Calculated properties

compound; symmetry; case; method; result; experimental value
Be9BO9N; Cm; -; DFT (r2SCAN); "density 3.05 g/cm³; energy above competing phases 93 meV/atom; cohesive energy 6.26 eV/atom"; -
ordered Sn₀.₁₂₅Ge₀.₁₂₅Si₀.₇₅; R3m, No. 160; -; LAK; computed band gap 0.75 eV; -
Al1 Ni1 Ru2; F4̄3m, No. 216; -; DFT (r2SCAN); lowest optical phonon at the zone centre (negative if imaginary) 116.2 cm⁻¹; -
Te1 Zn1; -; -; HSEsol; "computed least direct gap 2.22 eV; density 5.72 g/cm³; energy above competing phases -383 meV/atom"; band gap = 2.25 eV (sphalerite, at Γ), density = 5.7 g/cm³ (zincblende)
NiAs-type MgS; -; substitutional manganese impurity at the magnesium site, substituted fraction x = 1/18; DFT (PBEsol); substitution energy 2.09 eV; -
Cs3SeI; Pnma; -; r2SCAN+rVV10; "density 3.61 g/cm³; energy above competing phases 102 meV/atom; cohesive energy 2.71 eV/atom"; -
Bi2 Mg1 O6 Ti1; P2₁/c, No. 14; -; DFT (r2SCAN); "density 8.07 g/cm³; energy above competing phases 33 meV/atom; cohesive energy 5.03 eV/atom"; -
Hg1 O4 S1; Pmn2₁, No. 31; -; r2SCAN+D4; volume 12.7 Å³ per atom; volume = 12.59 Å³/atom (diffraction)
Br5 In1 Na4; I4/m, No. 87; -; vdW-DF-cx; formation energy -1.40 eV per atom; -
Mn1 O4 Rb1; I4₁/a, No. 88; -; r2SCAN with spin-orbit coupling; band gap with spin-orbit coupling in r2SCAN 2.19 eV; -
Mg4ZnO5; Immm; -; DFT (PBEsol); computed band gap 3.20 eV; -
F6 Pt1; R3̄, No. 148; -; DFT (r2SCAN); magnetic moment 0.29 μB per atom; -
Ag1 Br2 Cu1 Hg1 I2; C2, No. 5; -; DFT (r2SCAN); electronic permittivity by r2SCAN 5.78; -
C1 Ga1 Mn3; Pm3̄m, No. 221; -; DFT (r2SCAN); "density 6.50 g/cm³; energy above competing phases -8 meV/atom; cohesive energy 4.19 eV/atom; states at Fermi level 0.46 per eV per atom"; -
galena (PbS); -; at 4.5 GPa; DFT (PBEsol); volume 24.0 Å³ per atom; PbS (Fm-3m) at ambient pressure: volume = 25.91 Å³/atom (150 K, diffraction)
LiMgHgIn; F-43m; -; DFT (r2SCAN); "density 7.21 g/cm³; energy above competing phases 92 meV/atom; cohesive energy 1.75 eV/atom; states at Fermi level 0.21 per eV per atom"; -